First-principles data

In3 O4 (Fd-3m, No. 227); r2SCAN; net magnetic moment: 0.0 μB per atom
Cu1 F1 Sr1 Te1 (P4/nmm, No. 129), point defect Li_Sr; DD-RSH-CAM; transition level above valence band (0/-1): 0.08 eV; transition level below conduction band (0/-1): 3.16 eV
As4 Ge1 Hg2 Sn1 (I-4, No. 82); r2SCAN+rVV10; permittivity at 633 nm (ε1): 7.2; permittivity at 633 nm (ε2): 13
SrF₂(110) [Fm-3m]/La₂O₃(110) [Ia-3]; r2SCAN+rVV10 with HSE06 band edges; valence offset (film less substrate): -3.32 eV; conduction offset (film less substrate): 0.845 eV
Al1 Ca2 Mo1 O6 (P2₁/c, No. 14); r2SCAN+U; elastic constant (C44): 119 GPa; elastic constant (C55): 95.4 GPa; elastic constant (C66): 102 GPa; elastic constant (C15): 14.5 GPa; elastic constant (C25): 0.4 GPa; elastic constant (C35): -3.1 GPa
scheelite-type scandium vanadate; r2SCAN; percent change of axes for 1 percent of volume (a): 0.25; percent change of axes for 1 percent of volume (c): 0.49
Al2 Mn1 Pu1 (Cmcm, No. 63); r2SCAN; largest atomic moment: 4.46 μB; magnetisation: 0.48 T; size of the spin polarisation at Fermi level: 25 %
Cu3 In5 Y2 (Ibam, No. 72); r2SCAN; plasma frequency: 4.10 eV; rms Fermi velocity: 6.00 ×10⁵ m/s; resistivity times mean free path: 19.2 ×10⁻¹⁶ Ω m²; lowest plasma frequency: 3.95 eV; highest plasma frequency: 4.36 eV; resistivity times mean free path along best axis: 17.4 ×10⁻¹⁶ Ω m²
Cs1 Ga5 Sb6 (P4₂/nnm, No. 134); r2SCAN+rVV10; volume: 31 Å³ per atom
ordered Hf₀.₅Zr₀.₅O₂ (P2₁/c, No. 14), valence-band holes; r2SCAN + spin-orbit coupling; Seebeck coefficient at 900 K (doping 1e+18 per cm³): 727 μV/K; Seebeck coefficient at 900 K (doping 1e+19 per cm³): 529 μV/K; Seebeck coefficient at 900 K (doping 1e+20 per cm³): 332 μV/K; Seebeck coefficient at 900 K (doping 1e+21 per cm³): 154 μV/K
AgNbO₃ (silver niobate) (P4mm, No. 99); LDA; formation energy: -2.1 eV per atom
Ba2 Bi1 Sb1 Zn1 (Cmc2₁, No. 36); r2SCAN+rVV10; shear modulus: 17.1 GPa; Young's modulus: 43.6 GPa; Poisson ratio: 0.28; density: 6.06 g/cm³; hydrostatic bulk modulus: 31.6 GPa; universal anisotropy index: 1.1
Be2 H6 Ru1 (Fm-3m, No. 225); BLYP; lowest optical phonon at the zone centre (negative if imaginary): -794.3 cm⁻¹; mean electronic relative permittivity: 7.117; long-wavelength refractive index (mean over directions): 2.668; birefringence (extraordinary less ordinary index): 0.000
O4 P1 Ru1 (Cmcm, No. 63); r2SCAN; Neel temperature: 17 K; mean field temperature: 33 K; Curie Weiss temperature: -14 K; magnon bandwidth: 22 meV; fastest magnon speed: 5.9 km/s; slowest magnon speed: 2.2 km/s
Cu2 Ga1 Pt1 (P2₁/m, No. 11); r2SCAN; mean Bader charge (Cu): 0.11 e; mean Bader charge (Pt): -0.87 e; mean Bader charge (Ga): 0.64 e
Co1 O8 P2 W1 (P2₁/m, No. 11); r2SCAN+U; elastic constant (C46): 8.4 GPa
Mg2 Ru1 Sc2 (I4/mmm, No. 139); r2SCAN; permittivity at 633 nm (ε1): -5.3; permittivity at 633 nm (ε2): 20
Ba2 La1 Nb1 O6 (C2/m, No. 12), (11-1)-oriented surface, O termination above LaNbO₂ and, on the other side, O termination above 2 Ba; r2SCAN; mean surface energy: 0.87 J/m²; filled surface states above valence top: 0.44 eV; mean tensile surface stress averaged over directions: 1.2 N/m
Mo4 Si10 V1 (I4/mmm, No. 139), point defect As_Si (site 1 of 5), 10% As substitution; r2SCAN+D3(BJ)-ATM+SOC; density of states within about 0.4 eV of the Fermi level: 0.146 states/eV per atom
F5 In1 Mn1 (C2/c, No. 15); r2SCAN+U (remark: elastically unstable); elastic constant (C44): -14.1 GPa; elastic constant (C55): 46.8 GPa; elastic constant (C66): 2.8 GPa; elastic constant (C15): 43.2 GPa; elastic constant (C25): -20.2 GPa; elastic constant (C35): -12.5 GPa
Nb1 Ni2 Se3 (P2₁/m, No. 11); r2SCAN+DMFT at 600 K with a fixed double counting; magnetic ions' share of the states at the poorer edge of the gap by DMFT, taken as 0 if there is no gap or a wide band sets it: 0.00 %
GaTe (gallium telluride) (P-3m1, No. 164); r2SCAN; volume: 32 Å³ per atom [measured: GaTe (C2/m): volume = 29.94 Å³/atom (diffraction)]
Li₂S(110) [Fm-3m]/AlInP₂(112) [P-4m2] [zincblende (110)]; r2SCAN+rVV10 with HSE06 band edges; valence offset (film less substrate): -1.61 eV; conduction offset (film less substrate): 0.530 eV
ordered Mg₁.₅Zn₀.₅Au (P4/mmm, No. 123); r2SCAN; reflectance (450 nm): 86 %; reflectance (550 nm): 89 %; reflectance (633 nm): 89 %; reflectance (650 nm): 89 %
C16H40CuN14 (I4/m); r2SCAN+rVV10; energy above hull: 238 meV/atom; cohesive energy: 4.09 eV/atom; density: 1.33 g/cm³
Ho3 La1 S6 (P2₁/m, No. 11); r2SCAN; nearest neighbours (Ho–S): 2.65 Å; nearest neighbours (La–S): 2.94 Å
B1 Cu2 In1 Se4 (I-4, No. 82), absolute temperature 600 K; r2SCAN; lattice thermal conductivity (a): 1.6 W/(m K); lattice thermal conductivity (b): 1.6 W/(m K); lattice thermal conductivity (c): 1.6 W/(m K)
Mo2 Ta3 Ti1 (P4/mmm, No. 123); r2SCAN; volume: 17 Å³ per atom
Ag5 S6 Te1 (C2/m, No. 12); r2SCAN; nearest neighbours (Ag–S): 2.53 Å; nearest neighbours (Te–S): 2.64 Å
Al5 As1 Ga3 P7 (R3m, No. 160), under biaxial strain of +0.75% in the (0001) plane; HSE06; strain normal to the (0001) plane: -0.321 %
La6Ir3Cu (P21/m); r2SCAN; electrons per atom (filled shells, La 5d): 2.1; band centre from the Fermi level (filled shells, La 5d): -2.24 eV; electrons per atom (filled shells, La 4f): 0.2; band centre from the Fermi level (filled shells, La 4f): -2.28 eV; electrons per atom (filled shells, Ir 5d): 8.0; band centre from the Fermi level (filled shells, Ir 5d): -2.74 eV
Ba3CaFe2O9 (P63/mmc), at 600 K; r2SCAN+U; median free path (heat carriers): 7.4 nm; median speed (heat carriers): 2.5 km/s; median lifetime (heat carriers): 2.6 ps